Simulation summary

DFT-r2SCAN run on MgPd3In2 (P-3m1) finished: hull distance = 0.0 meV/atom, cohesive energy E_c = 3.80 eV/atom, N(E_F) = 0.33 per eV per atom, bare Sommerfeld coefficient = 4.68 mJ/(mol K²), crystal density = 9.39 g/cm3
r2SCAN+rVV10 run on Y₃AlSe₂ (Immm, No. 71) finished: hull distance = 45 meV/atom, cohesive energy E_c = 5.20 eV/atom, N(E_F) = 0.20 per eV per atom, bare Sommerfeld coefficient = 2.82 mJ/(mol K²), crystal density = 5.03 g/cm3
r2SCAN+DMFT at 600 K with a fixed double counting run on Ti₂CuGa (P4/mmm, No. 123) finished: magnetic-ion contribution to the states at the poorer edge of the DMFT gap (0 if there is no gap or a wide band sets it) = 0.00 %, electronic heat capacity coefficient by DMFT = 16 mJ/(mol K²)
DFT-r2SCAN run on Y₂Co₂Sn (Cmmm, No. 65) finished: hull distance = 87 meV/atom, cohesive energy E_c = 4.61 eV/atom, N(E_F) = 0.33 per eV per atom, bare Sommerfeld coefficient = 3.90 mJ/(mol K²), crystal density = 6.58 g/cm3, ΔE_f with SOC = -0.416 eV/atom
PBEsol+DMFT run on ordered W₀.₃₇₅Mo₀.₆₂₅ (P4/mmm, No. 123), lattice parameters set to W₃Cr₅ values finished: γ_el = 1.147 mJ/(mol K²)
DFT-r2SCAN run on Gd2Al3Ge4 (Cmce) finished: hull distance = 45 meV/atom, cohesive energy E_c = 4.28 eV/atom, N(E_F) = 0.27 per eV per atom, bare Sommerfeld coefficient = 5.58 mJ/(mol K²), crystal density = 6.52 g/cm3
self-consistent phonons (a learned potential corrected by r2SCAN, on DFT's structure as the potential relaxed it when warm) run on chalcopyrite silver thiogallate (AgGaS2) (I4̄2d, No. 122) finished: vibrational entropy at 300 K by SCPH in a potential corrected to r2SCAN = 136.0 J/(mol K), SCPH lattice vibrational free energy at 300 K (r2SCAN-corrected machine-learned force field) = -21.4 meV/atom, V(300 K) from SCPH with an ML potential corrected to r²SCAN = 21.70 Å³ per atom, SCPH anharmonicity parameter σ at T = 300 K with an interatomic potential corrected to the r2SCAN level = 0.267; vs lab value: standard entropy 145.1 J/(mol K) (298 K, EMF), volume 21.30 Å³/atom (diffraction)
DFT-r2SCAN run on Y₂RuGa (P4/mmm, No. 123) finished: hull distance = 41 meV/atom, cohesive energy E_c = 4.87 eV/atom, N(E_F) = 0.47 per eV per atom, bare Sommerfeld coefficient = 4.40 mJ/(mol K²), crystal density = 6.80 g/cm3
PBEsol+DMFT run on L21 TiFe₂Ga finished: γ_el = 22.828 mJ/(mol K²)
DFT-r2SCAN run on Mn₂AgZn₉ (P4/mmm, No. 123) finished: hull distance = 15 meV/atom, cohesive energy E_c = 1.95 eV/atom, N(E_F) = 0.29 per eV per atom, bare Sommerfeld coefficient = 8.2 mJ/(mol K²), crystal density = 7.85 g/cm3
DFT-r2SCAN run on IrPdZnSn (I4̄m2, No. 119) finished: hull distance = 111 meV/atom, cohesive energy E_c = 4.30 eV/atom, N(E_F) = 0.31 per eV per atom, bare Sommerfeld coefficient = 2.88 mJ/(mol K²), crystal density = 12.89 g/cm3, ΔE_f with SOC = -0.298 eV/atom
PBEsol+DMFT run on ZrRu₂Ge₂ (I4/mmm, No. 139) finished: γ_el = 4.485 mJ/(mol K²)